{"compound": "hexagonal CoY8", "space_group": "P-62m", "method": "r2SCAN meta-GGA", "magnetic moment [μ_B/atom]": 0.00}
{"compound": "rhombohedral WHfMgO6", "space_group": "R3", "method": "r2SCAN meta-GGA", "magnetic moment [μ_B/atom]": 0.00}
{"compound": "Ta2CrMn2Fe", "space_group": "C2/m", "method": "DFT (PBEsol)", "magnetic moment [μ_B/atom]": 0.39}
{"compound": "B1 TmSb", "method": "r²SCAN+rVV10", "remark": "4f moments left out", "magnetic moment [μ_B/atom]": 0.00}
{"compound": "rhombohedral In3ScNa2K2O8", "space_group": "R-3m", "method": "r2SCAN meta-GGA", "magnetic moment [μ_B/atom]": 0.00}
{"compound": "cubic perovskite RuBaO3", "method": "r2SCAN meta-GGA", "magnetic moment [μ_B/atom]": 0.45, "experiment": "saturation moment per atom 0.16 μB (3C cubic perovskite)"}
{"compound": "monoclinic Ti11O14", "space_group": "C2/m", "method": "r2SCAN meta-GGA", "remark": "the magnetic order is undecided", "magnetic moment [μ_B/atom]": 0.00}
{"compound": "inverse Heusler Fe2CoSi", "space_group": "F-43m", "method": "r²SCAN+D3", "magnetic moment [μ_B/atom]": 1.29, "experiment": "saturation moment per atom 1.3 μB (polycrystal, 1.8 K, SQUID magnetometry)"}
{"compound": "ScRhNi2", "space_group": "P4/mmm", "method": "HSE06 hybrid DFT", "remark": "doubtful: it relaxed to a cell whose proportions differ from the given one's by over 8%", "magnetic moment [μ_B/atom]": 0.33}
{"compound": "rhombohedral CoNiO3", "space_group": "R-3", "method": "r²SCAN+U+rVV10", "magnetic moment [μ_B/atom]": 0.20}
{"compound": "orthorhombic NbBeRbO4", "space_group": "Pna21", "method": "r2SCAN meta-GGA", "magnetic moment [μ_B/atom]": 0.00}
{"compound": "monoclinic ZnRh6Ni", "space_group": "C2/m", "method": "r2SCAN meta-GGA", "magnetic moment [μ_B/atom]": 0.22}